r2SCAN+rVV10 run on orthorhombic CuInTe2 (copper indium telluride) (Pmn21) finished: field gradient Vzz (Cu) = 3.18 ×10²¹ V/m², field gradient's asymmetry (Cu) = 0.62, quadrupole coupling size (Cu) = 16.9 MHz, highest NQR line (Cu) = 8.98 MHz, field gradient Vzz (In) = -9.41 ×10²¹ V/m², field gradient's asymmetry (In) = 0.06
MACE-MPA-0 (machine-learned potential) run on monoclinic InGaPAs (Cm), +3% [001] uniaxial strain finished: energy relative to the unstrained cell = 5.372 meV/atom, uniaxial stress, positive in tension = 2.281 GPa
DFT (r2SCAN) run on tetragonal La2NiIn (P4/mmm) finished: reflectance (450 nm) = 53 %, reflectance (550 nm) = 62 %, reflectance (633 nm) = 59 %, reflectance (650 nm) = 58 %
DFT (r2SCAN) run on Cr3Pt4Ga (P4/mmm) finished: calculated band gap = 0.00 eV
HSE06+D3 run on orthorhombic Cd2AsI (Pmc21) finished: calculated band gap = 1.76 eV
DFT (r2SCAN) run on WC-type molybdenum mononitride finished: volume = 10.1 Å³/atom [experimental value: MoN (P63mc): volume = 10.01 Å³/atom (diffraction)]
DFT (r2SCAN) run on trigonal LiTi3O4 (P-31m) (remark: the magnetic order is undecided) finished: magnetic moment = 0.25 μB/atom
DFT (r2SCAN) run on trigonal AlRuIrO6 (P-31c) finished: states at Fermi level with spin-orbit coupling = 0.43 per eV per atom, cohesive energy with spin-orbit coupling = 5.27 eV/atom